[PBEsol, quasi-harmonic to first order, at constant pressure] PrB2C2 (space group I4/mcm, tetragonal): heat capacity at constant pressure at 300 K by PBEsol = 73.0 J/(mol K)
[PET-OMAD-S (machine-learned potential)] Ca2Sb (space group I4/mmm, tetragonal): entropy at 298.15 K = 117.54 J/(mol K)
[GGA-PBEsol] matlockite (PbFCl) (space group P4/nmm, tetragonal): lowest optical phonon at the zone centre (negative if imaginary) = 46.23 cm⁻¹, mean linear thermal expansion coefficient at 300 K = 27.86 10⁻⁶/K, thermal expansion coefficient across the c axis at 300 K = 30.02 10⁻⁶/K, thermal expansion coefficient along the c axis at 300 K = 23.55 10⁻⁶/K, mean Grüneisen parameter at 300 K = 2.424, heat capacity at constant pressure at 300 K = 75.78 J/(mol K)
[PBEsol, harmonic] BeNa2O2 (space group Ibam, orthorhombic): ratio of the lowest phonon gap's upper edge to its lower (1 if there is no gap) by PBEsol = 1, zero-point energy by PBEsol = 69.8 meV per atom, vibrational entropy at 298 K by PBEsol = 91.5 J/(mol K)
[PBEsol, harmonic] Mn7YO12 (space group Im-3, cubic): ratio of the lowest phonon gap's upper edge to its lower (1 if there is no gap) by PBEsol = 1, zero-point energy by PBEsol = 62.2 meV per atom, vibrational entropy at 298 K by PBEsol = 390 J/(mol K)
[PBEsol, quasi-harmonic to first order, at constant pressure, with the electrons' part, if any] Al4CO4 (space group Cmc2_1, orthorhombic): heat capacity at constant pressure at 300 K by PBEsol = 145.8 J/(mol K)
[GGA-PBEsol] rock-salt LaAs (space group Fm-3m, cubic): mean linear thermal expansion coefficient at 300 K = 9.718 10⁻⁶/K, mean Grüneisen parameter at 300 K = 1.481, heat capacity at constant pressure at 300 K = 48.92 J/(mol K), entropy at 298.15 K = 77.64 J/(mol K)
[PET-MAD, harmonic (on a structure that the potential relaxed and DFT didn't)] Mg2NF (space group R-3m, rhombohedral): ratio of the lowest phonon gap's upper edge to its lower (1 if there is no gap) by a learned potential = 1, zero-point energy by a learned potential = 63.1 meV per atom, vibrational entropy at 298 K by a learned potential = 82.8 J/(mol K), harmonic heat capacity at 298 K by a learned potential = 78.0 J/(mol K)
[PET-OMAD-S (machine-learned potential)] Zn4Te3O (space group P-43m, cubic): mean linear thermal expansion coefficient at 300 K = 8.962 10⁻⁶/K, mean Grüneisen parameter at 300 K = 0.991, heat capacity at constant pressure at 300 K = 189.36 J/(mol K), entropy at 298.15 K = 296.32 J/(mol K)
[LDA] V (space group Im-3m): mean linear thermal expansion coefficient at 300 K = 7.734 10⁻⁶/K, mean Grüneisen parameter at 300 K = 1.512, heat capacity at constant pressure at 300 K = 24.50 J/(mol K), entropy at 298.15 K = 29.94 J/(mol K) [experimental value: linear thermal expansion coefficient 8.3 10⁻⁶/K (286 to 373 K), Grüneisen parameter 1.29 (at normal volume (V/V0 = 1)), heat capacity 25.4 J/(mol K) (bcc, 273 to 373 K), standard entropy 7.01 cal/(mol K) (298 K)]
[GGA-PBEsol] WNbC (space group P4/nmm, tetragonal): lowest optical phonon at the zone centre (negative if imaginary) = 109.2 cm⁻¹, mean linear thermal expansion coefficient at 300 K = 4.678 10⁻⁶/K, mean Grüneisen parameter at 300 K = 1.581, heat capacity at constant pressure at 300 K = 61.26 J/(mol K), entropy at 298.15 K = 69.27 J/(mol K)
[PET-OMAD-S (machine-learned potential)] Bi2Mg2Ba (space group C2/m, monoclinic): mean linear thermal expansion coefficient at 300 K = 16.09 10⁻⁶/K, mean Grüneisen parameter at 300 K = 1.296, heat capacity at constant pressure at 300 K = 122.80 J/(mol K), entropy at 298.15 K = 221.15 J/(mol K)
[PET-OMAD-S (machine-learned potential)] Rh3Li2NaO6 (space group C2/m, monoclinic): mean linear thermal expansion coefficient at 300 K = 18.61 10⁻⁶/K, mean Grüneisen parameter at 300 K = 2.051, heat capacity at constant pressure at 300 K = 242.8 J/(mol K), entropy at 298.15 K = 215.5 J/(mol K)
[GGA-PBEsol] wurtzite GaSb (space group P6_3mc, hexagonal): lowest optical phonon at the zone centre (negative if imaginary) = 38.03 cm⁻¹, mean linear thermal expansion coefficient at 300 K = 6.077 10⁻⁶/K, thermal expansion coefficient across the c axis at 300 K = 5.792 10⁻⁶/K, thermal expansion coefficient along the c axis at 300 K = 6.645 10⁻⁶/K, mean Grüneisen parameter at 300 K = 0.679, heat capacity at constant pressure at 300 K = 47.78 J/(mol K) [experimental value: GaSb (F-43m): Grüneisen parameter 0.75 (high-temperature value, thermal expansion), heat capacity 11.6 cal/(mol K) (298 K, calorimetry); GaSb (zincblende, F-43m): linear thermal expansion coefficient 6.7 10⁻⁶/K, linear thermal expansion coefficient 6.9 10⁻⁶/K (300 K)]
[r²SCAN, harmonic] tarbuttite (Zn2PO5H): vibrational entropy at 298 K by r2SCAN = 151.2 J/(mol K), lowest phonon among the waves that double the cell (negative if imaginary) by r2SCAN = 41 cm⁻¹, highest phonon at Γ without the LO shift by r2SCAN = 3635 cm⁻¹, mean phonon frequency by r2SCAN = 579 cm⁻¹, zero-point energy by r2SCAN = 107.6 meV per atom, most imaginary phonon (negative, or 0 if there is none) by r2SCAN = 0 cm⁻¹ [experimental value: highest zone-centre phonon 3446 cm⁻¹ (Raman spectroscopy)]
[PBEsol, harmonic] Lu2LiNaO4 (space group R3m, rhombohedral), element: Lu: ratio of the lowest phonon gap's upper edge to its lower (1 if there is no gap) by PBEsol = 1.11, zero-point energy by PBEsol = 55.1 meV per atom, vibrational entropy at 298 K by PBEsol = 180.8 J/(mol K), harmonic heat capacity at 298 K by PBEsol = 164.8 J/(mol K), mean frequency of Lu's vibrations by PBEsol = 137 cm⁻¹, root-mean-square displacement of Lu along one axis at 298 K by PBEsol = 0.067 Å